First-principles data

Task: estimate the r2SCAN result for orthorhombic Ca3MgZn (space group Cmcm).
Answer: mean atomic volume 31 Å^3/atom

Task: estimate the SevenNet-l3i5 (machine-learned potential) result for cubic perovskite YAlO3.
Answer: mean atomic volume 10 Å^3/atom
Experimentally, YAlO3 (P63/mmc) has a volume of 12.34 Å³/atom (diffraction).

Q: What does HISS give for Rh2Cu (space group I4/mmm)?
A: The mean atomic volume is 13 Å^3/atom.

Q: What does r2SCAN+rVV10 give for monoclinic K2HfCl8 (space group C2/m)?
A: The mean atomic volume is 31 Å^3/atom.

Q: What does HSE06+D3(BJ) give for monoclinic As2Te3?
A: The mean atomic volume is 27 Å^3/atom.
Experimentally, it has a volume of 28.47 Å³/atom (diffraction).

Q: What does PBEsol give for monoclinic InAl4BN6 (space group Cm)?
A: The mean atomic volume is 10 Å^3/atom.

Q: What does PET-MAD-S 1.6 (machine-learned potential) give for rhombohedral CdSe (space group R3m)?
A: The mean atomic volume is 29 Å^3/atom.
As measured, CdSe (P63mc) has a volume of 28.05 Å³/atom (diffraction).

Q: What does PET-OMAD-S+D3(BJ) (machine-learned potential) give for orthorhombic Ga3AlPAs3 (space group Amm2)?
A: The mean atomic volume is 21 Å^3/atom.

Q: What does PET-OMat-S (machine-learned potential) give for monoclinic WV3P4 (space group Pm)?
A: The mean atomic volume is 14 Å^3/atom.

Q: What does r2SCAN give for Ba4CePu3O12 (space group Im-3m)?
A: The mean atomic volume is 17 Å^3/atom.

Q: What does r2SCAN give for Y5Si2Se2 (space group Cmce)?
A: The mean atomic volume is 23 Å^3/atom.

Task: estimate the r2SCAN+U result for tetragonal Rb2MnSbF6 (space group I4/mmm).
Answer: mean atomic volume 19 Å^3/atom